First-principles data

| Compound | Symmetry | System | experiment | Functional | Remark | Result |
|---|---|---|---|---|---|---|
| Zr2Ni contact to 3C-SiC(001) | - | - | - | r²SCAN | - | specific interfacial energy 1.08 J/m2 |
| La2Pd4Zn5 | Fmmm, No. 69 | - | - | r²SCAN | - | hyperbolic spectral bandwidth Δ(ħω) 0.00 eV; ⟨ε2^inter⟩ (800–2500 nm) 41 |
| SrYbSi4N7 | P63mc, No. 186 | - | - | r²SCAN | - | volume per atom 11.6 A^3/atom |
| VRu | P2/m | - | - | r²SCAN | - | mean Bader effective charge QB of V 1.09 e; mean Bader effective charge QB of Ru -1.09 e |
| 6R-TaSe2 | R3m | - | - | LDA | - | electronic density of states near the Fermi level (within about 0.2 eV) 0.642 states/eV per atom |
| Pt3P2S8 | P-3m1 | - | - | r2SCAN+rVV10 | - | electron DOS mass mde 1.2 m_0; CB effective density of states at 300 K 3.2e+19 cm⁻³; splitting between the lowest and second-lowest conduction bands 0.54 eV; valence-band hole effective mass 2.7 m_0; valence band DOS mass 5.5 m_0; NV (300 K) 3.2e+20 cm⁻³ |
| sodium trichloride (NaCl3) | R-3m, No. 166 | -1% uniaxial strain along [1-100] | - | PBEsol | - | theoretical density 1.843 g/cm^3; mean distance to the closest neighbouring atom 2.409 Å; shortest Cl nearest-neighbour distance 2.274 Å; longest Cl bond length in the first coordination shell 2.274 Å; strain averaged over the two transverse directions 0.425 % |
| Cs6Au2HCl3 | C2/m, No. 12 | - | - | r2SCAN+rVV10 | - | conduction-band effective mass normal to the (001) plane 0.50 m_0; a-axis electron effective mass 0.52 m_0; effective mass of electrons along the crystallographic b axis 0.52 m_0 |
| CaAgAsO4 | Cmcm, No. 63 | - | - | r²SCAN | without LO-TO splitting | ω_max(Γ) 855 cm-1 |
| aluminate sodalite Sr4Al6O12Se | - | conduction electrons | - | r2SCAN with spin–orbit coupling | - | S (900 K, doping 1e+18 cm⁻³) -524 uV/K; S (900 K, doping 1e+19 cm⁻³) -327 uV/K; S (900 K, doping 1e+20 cm⁻³) -147 uV/K |
| PaCo5P2 | Immm, No. 71 | - | - | r²SCAN | - | enthalpy of formation -0.55 eV per atom |
| rhombohedral perovskite lanthanum aluminium oxide | - | - | C11 337 GPa (Brillouin scattering and ultrasound), C12 151 GPa (Brillouin scattering and ultrasound), C13 93 GPa (Brillouin scattering and ultrasound) | PBE+D3 | - | shear modulus of a randomly oriented polycrystal 94.2 GPa; Young's modulus (isotropic average) 242 GPa; Poisson's ratio (polycrystalline average) 0.286; elastic stiffness coefficient c11 322 GPa; elastic stiffness coefficient c12 141 GPa; elastic stiffness coefficient c13 98.7 GPa |
| sodium ferrite (NaFeO2) | P213, No. 198 | - | NaFeO2 (R-3m): saturation moment per atom 1.25 μB (in a saturating field, pulsed-field magnetization to 25 T); NaFeO2 (β, Pna21): ordered moment 4.2 μB (for Fe, 290 K) | HSE06 | - | maximum local magnetic moment 3.69 Bohr magnetons; μ_0M_s 0.00 T; energy of the lowest non-ferromagnetic order relative to the ferromagnetic state -311 meV per magnetic atom |
| MgBeSn2As4 | I-4 | - | - | HSE06 with spin–orbit coupling | - | undoped conductivity σ along lattice vector a divided by scattering time τ at 600 K 4.3e-05 ×10¹⁸ per Ω m s; undoped conductivity σ along lattice vector a divided by scattering time τ at 900 K 0.0044 ×10¹⁸ per Ω m s; undoped conductivity σ along lattice vector c divided by scattering time τ at 600 K 2.7e-05 ×10¹⁸ per Ω m s; undoped conductivity σ along lattice vector c divided by scattering time τ at 900 K 0.0026 ×10¹⁸ per Ω m s |
| Ga4SnSb2Te | I-42m, No. 121 | conduction electrons | - | r2SCAN with spin–orbit coupling | The undoped crystal's own electrons and holes change the coefficient by 10 μV/K or more up to 10¹⁸ per cm³ at 600 K and up to 10¹⁹ at 900 K, and the second set's often at heavier doping and lower temperature too. Those values hang on the gap, and on giving electrons and holes the same relaxation time. r2SCAN usually makes a gap too narrow. HSE06 gives these bands a gap of 0.63 eV | peak thermoelectric power factor per relaxation time at 300 K 11 ×10¹⁰ W/(m K² s); peak thermoelectric power factor per relaxation time at 600 K 37 ×10¹⁰ W/(m K² s); peak thermoelectric power factor per relaxation time at 900 K 72 ×10¹⁰ W/(m K² s) |
| BaPtGe3 | I4mm, No. 107 | - | - | r²SCAN | - | superconducting energy gap 0.041 meV; λL 50 nm; superconducting coherence length 2900 nm; electronic specific heat coefficient γ including electron-phonon enhancement 4.9 mJ/(K² mol of formula units); D(EF) including both spins 0.30 per eV per atom; plasma frequency ωp 4.7 eV |
| Cs2SrCuCl6 | I4/mmm, No. 139 | - | - | HSE06 | - | magnitude of the largest Cu magnetic moment within atomic spheres 0.70 Bohr magnetons |
| KNdS2 | R-3m, No. 166 | at 600 K | - | r2SCAN+rVV10 | - | κL 2.1 W/(m K); lattice thermal conductivity κ_pure of isotopically pure material 2.1 W/(m K); κ_lat (grain size 100 nm) 1.7 W/(m K); phonon thermal diffusivity Dph 1.4 mm²/s; volumetric specific heat at constant volume 1.49 MJ/(m³ K); heat-capacity-weighted anharmonic linewidth-to-frequency ratio in percent 3.6 |
| ordered Cs1.5K0.5AgP | Pm, No. 6 | - | - | r²SCAN | - | enthalpy of formation -0.41 eV per atom |
| silicon(IV) oxide (SiO2) | C2/m, No. 12 | - | SiO2 (amorphous): electronic permittivity 2.25; SiO2 (quartz, P3121): refractive index 1.54 (natural), size of the birefringence 0.0087 (single crystal, at 1053 nm) | r²SCAN | has imaginary modes | ε∞ 2.02; refraction index 1.42; optical birefringence 0.014; sub-bandgap reflectance 0.030; clamped-ion polarisability 2.99 Å³ per formula unit; highest longitudinal-optic (LO) polar mode frequency 1273 cm-1 |
| NiPt2Cu | P4/mmm, No. 123 | - | - | r²SCAN | - | EFG tensor eigenvalue Vzz for Ni 2.46 ×10²¹ V/m²; EFG asymmetry parameter η at the Ni site 0.00; magnitude of the Ni quadrupole coupling constant 9.62 MHz; frequency of the uppermost Ni NQR line 4.81 MHz; EFG tensor eigenvalue Vzz for Cu -0.61 ×10²¹ V/m²; EFG asymmetry parameter η at the Cu site 0.00 |
| CrTiAsO6 | P-31c, No. 163 | - | - | r2SCAN+U | - | bulk modulus 211 GPa |
| ordered Ag3In1.5Al0.5 | P21/m, No. 11 | - | - | r²SCAN | - | mean atoms-in-molecules (AIM) basin volume for Ag 19.2 Å3; mean atoms-in-molecules (AIM) basin volume for In 20.2 Å3; mean atoms-in-molecules (AIM) basin volume for Al 12.3 Å3 |
| P4/nmm LaOF(101) on Pnma MoO3(100) | - | - | - | r2SCAN+rVV10 with HSE06 band edges | - | valence band offset of LaOF with respect to MoO3 2.25 eV; conduction band offset of LaOF with respect to MoO3 5.44 eV |